CeNi2P2 [I4/mmm] was studied in r²SCAN-L, where its density of electronic states g(E) within roughly 0.2 eV on either side of the Fermi level equals 1.064 states/eV per atom.
Within DFT-LDA, a (11-20)-oriented surface of Co2Ni7 [P-31m] (4.2 Å thick) is found to have a density of electronic states g(E) within roughly 0.2 eV on either side of the Fermi level of 1.709 states/eV per atom, a spin polarization near the Fermi level of -76.65 % and a maximum atom-resolved spin moment of 1.743 Bohr magnetons.
AuSn [P-6m2] (on the lattice of AuAl) was studied in DFT (PBEsol), where its density of electronic states g(E) within roughly 0.2 eV on either side of the Fermi level equals 0.450 states/eV per atom.
Hf2ZrTiN4 [Pmm2] was studied in DFT (r2SCAN), where its density of electronic states g(E) within roughly 0.2 eV on either side of the Fermi level equals 0.340 states/eV per atom.
A15 V3Au was studied in GW (G₀W₀@PBEsol), where its density of electronic states g(E) within roughly 0.2 eV on either side of the Fermi level equals 1.666 states/eV per atom.
Within r²SCAN+D3(BJ), Cu3AsSe4 [P-43m] is found to have a density of electronic states g(E) within roughly 0.2 eV on either side of the Fermi level of 0.369 states/eV per atom.
CuNiSi4 [R-3m] was studied in HISS, where its density of electronic states g(E) within roughly 0.2 eV on either side of the Fermi level equals 0.228 states/eV per atom.
Within DFT (r2SCAN), SnHg4Se4Te [I-4m2] is found to have a density of electronic states g(E) within roughly 0.2 eV on either side of the Fermi level of 0.188 states/eV per atom.
Within hybrid DFT (HSE06), Pt2In [P6_3/mmc] (-1% (0001) biaxial strain) is found to have a density of electronic states g(E) within roughly 0.2 eV on either side of the Fermi level of 0.203 states/eV per atom, an E(ε) − E(0) of 4.525 meV/atom and a half-trace of the in-plane stress tensor (compression negative) of -4.424 GPa.
Within DFT (PBEsol), Cu5SnSi [P4/mmm] (-3% uniaxial strain along [110], other dimensions held) is found to have a density of electronic states g(E) within roughly 0.2 eV on either side of the Fermi level of 0.275 states/eV per atom, an E(ε) − E(0) of 7.647 meV/atom and a uniaxial stress σ (positive in tension) of -5.893 GPa.
Within MS0, Ti2ZnN MAX phase (+2.4% strain applied along the [1-100] axis) is found to have a density of electronic states g(E) within roughly 0.2 eV on either side of the Fermi level of 0.440 states/eV per atom.
In the lab, unstrained CrPt3 (Pm-3m) shows an ordered moment of 2.88 μB (for Cr, polarized neutron diffraction). L12 CrPt3 [Pm-3m] (-1.5% biaxial strain in the (001) plane) was studied in DFT (r2SCAN), where its density of electronic states g(E) within roughly 0.2 eV on either side of the Fermi level equals 1.216 states/eV per atom, its spin polarization near the Fermi level equals 50.90 %, its maximum atom-resolved spin moment equals 3.135 Bohr magnetons, its E(ε) − E(0) equals 6.969 meV/atom and its half-trace of the in-plane stress tensor (compression negative) equals -5.356 GPa.
Within hybrid DFT (HSE06), ZnPbH6 [R-3m] (lattice parameters set to NiPbH6 values) is found to have a density of electronic states g(E) within roughly 0.2 eV on either side of the Fermi level of 0.158 states/eV per atom.
W3CoNi4 [P4/mmm] was studied in DFT (PBEsol), where its density of electronic states g(E) within roughly 0.2 eV on either side of the Fermi level equals 1.080 states/eV per atom, its spin polarization near the Fermi level equals -40.15 %, its maximum atom-resolved spin moment equals 1.754 Bohr magnetons and its atomic orbital magnetic moment (most magnetic element) equals 0.103 Bohr magnetons.
Ta2TiSi2C5 [P3m1] (-4.5% biaxial strain in (11-20), no Poisson relaxation) was studied in hybrid DFT (HSE06), where its density of electronic states g(E) within roughly 0.2 eV on either side of the Fermi level equals 0.161 states/eV per atom, its E(ε) − E(0) equals 85.65 meV/atom and its half-trace of the in-plane stress tensor (compression negative) equals -26.87 GPa.
Within HSE12s, Ti5Cu [P4/mmm] is found to have a density of electronic states g(E) within roughly 0.2 eV on either side of the Fermi level of 0.727 states/eV per atom.
A two-dimensional crystal of InSb2Se (bilayer, parallel stacking, Sb over In) was studied in HSE03, where its density of electronic states g(E) within roughly 0.2 eV on either side of the Fermi level equals 0.366 states/eV per atom.
Au2CuSn [R3m] was studied in BEEF-vdW, where its density of electronic states g(E) within roughly 0.2 eV on either side of the Fermi level equals 0.368 states/eV per atom and its average Fermi velocity equals 8.999 10⁵ m/s.
PuPt [Cmcm] was studied in DFT (r2SCAN), where its density of electronic states g(E) within roughly 0.2 eV on either side of the Fermi level equals 1.409 states/eV per atom, its average Fermi velocity equals 2.415 10⁵ m/s, its spin polarization near the Fermi level equals 65.64 % and its maximum atom-resolved spin moment equals 5.094 Bohr magnetons.
Within PBEsol+SOC, TaNb5Fe2 [I4/mmm] is found to have a density of electronic states g(E) within roughly 0.2 eV on either side of the Fermi level of 0.819 states/eV per atom, a maximum atom-resolved spin moment of 1.026 Bohr magnetons and a largest single-atom μ_orb (magnitude) of 0.040 Bohr magnetons.
LiSrZnF6 [P312] was studied in HISS, where its density of electronic states g(E) within roughly 0.2 eV on either side of the Fermi level equals 0.959 states/eV per atom.
A (11-20)-oriented surface of LaHfAu2Ga2 [P-6m2] (6.7 Å thick) was studied in hybrid DFT (HSE06), where its density of electronic states g(E) within roughly 0.2 eV on either side of the Fermi level equals 0.533 states/eV per atom.
Ta3TiRh4 [I4/mmm] was studied in MS1, where its density of electronic states g(E) within roughly 0.2 eV on either side of the Fermi level equals 0.838 states/eV per atom.
NbIrRhPt [Pmmm] was studied in PBEsol+SOC, where its density of electronic states g(E) within roughly 0.2 eV on either side of the Fermi level equals 0.616 states/eV per atom and its average Fermi velocity equals 3.972 10⁵ m/s.